Calculated properties

PBEsol+DMFT predicts that the V-Zn-Al-Ga compound V3Zn6Al2Ga (C2/m) ((001) in-plane biaxial strain of -1.5%) has a Sommerfeld parameter γ of 13.42 mJ/(mol K²). PBEsol+DMFT gives niobium tungsten boride (NbWB2) (Amm2) a Sommerfeld parameter γ of 3.920 mJ/(mol K²). PBEsol+DMFT gives the Hf-Ti-Zn compound HfTi2Zn3 (P-3m1) a Sommerfeld parameter γ of 3.486 mJ/(mol K²). PBEsol+DMFT predicts that Sb3 Si1 V2 (P-4m2) (cell parameters taken from Ti2SiSb3) has a Sommerfeld parameter γ of 16.422 mJ/(mol K²). PBEsol+DMFT gives F1 Pd1 Se2 (C2221) a Sommerfeld parameter γ of 4.844 mJ/(mol K²). PBEsol+DMFT gives the Co-Ni compound CoNi (Pmma) (P = 5 GPa) a Sommerfeld parameter γ of 43.52 mJ/(mol K²). PBEsol+DMFT predicts that the Ni-Au-Zn-Cu compound Ni6Au3Zn2Cu (C2/m) has a Sommerfeld parameter γ of 81.14 mJ/(mol K²). PBEsol+DMFT predicts that cobalt nickel indium antimonide (CoNi2InSb) (P-6m2) (-0.75% strain applied along the [1-100] axis) has a Sommerfeld parameter γ of 17.195 mJ/(mol K²). PBEsol+DMFT predicts that a (100) thin film of lanthanum nickel copper silicide (LaNiCuSi2) (thickness ≈ 8 Å, indices referred to the ordered cell, Zn substituted for the outermost Cu) has a Sommerfeld parameter γ of 6.410 mJ/(mol K²). PBEsol+DMFT gives YNi2Cd (P63/mmc) a Sommerfeld parameter γ of 6.636 mJ/(mol K²). PBEsol+DMFT gives TaTi2N3 (P63mc) (on the lattice of TaW2N3) a Sommerfeld parameter γ of 26.070 mJ/(mol K²). PBEsol+DMFT gives the Zr-Co-Ag compound Zr2Co2Ag (Immm) ((001) in-plane biaxial strain of +1.5%) a Sommerfeld parameter γ of 14.860 mJ/(mol K²). PBEsol+DMFT predicts that VFeCoSi (P4222) has a Sommerfeld parameter γ of 22.976 mJ/(mol K²). PBEsol+DMFT gives AgCu4CoSn2 (Pmm2) (+2% biaxial strain in the (010) plane) a Sommerfeld parameter γ of 30.536 mJ/(mol K²). PBEsol+DMFT predicts that L12 VPd3 has a Sommerfeld parameter γ of 71.80 mJ/(mol K²). PBEsol+DMFT predicts that 2H-NbS2 has a Sommerfeld parameter γ of 7.713 mJ/(mol K²). In the lab, it shows a Sommerfeld coefficient of 18.39 mJ/(mol K²) (below 10 K, from the heat capacity, on a polycrystal). PBEsol+DMFT gives the Co-Rh-Ni compound Co2Rh4Ni5 (P-1) a Sommerfeld parameter γ of 113.6 mJ/(mol K²). PBEsol+DMFT gives nickel gold silicide (NiAu2Si) (I4/mmm) a Sommerfeld parameter γ of 6.912 mJ/(mol K²). PBEsol+DMFT predicts that the Zr-Co-Rh compound Zr4CoRh (P4/mmm) (superlattice period 1 + 1) has a Sommerfeld parameter γ of 19.158 mJ/(mol K²). PBEsol+DMFT predicts that the Ca-Ni-Pd-Zn compound CaNi2PdZn2 (P-3m1) has a Sommerfeld parameter γ of 6.276 mJ/(mol K²). PBEsol+DMFT gives zirconium niobium molybdenum nitride (Zr2NbMoN4) (Pmm2) a Sommerfeld parameter γ of 11.664 mJ/(mol K²). PBEsol+DMFT gives the (110) surface of CoNiCuAl (F-43m) (4.0 Å film) a Sommerfeld parameter γ of 40.60 mJ/(mol K²). PBEsol+DMFT gives the (100) surface of W-Rh-Ni compound WRhNi6 (I4/mmm) (3.6 Å slab) a Sommerfeld parameter γ of 66.848 mJ/(mol K²). PBEsol+DMFT gives the (100) surface of Sr2NiO3Cl (P4/nmm) (5.7 Å film) a Sommerfeld parameter γ of 32.998 mJ/(mol K²).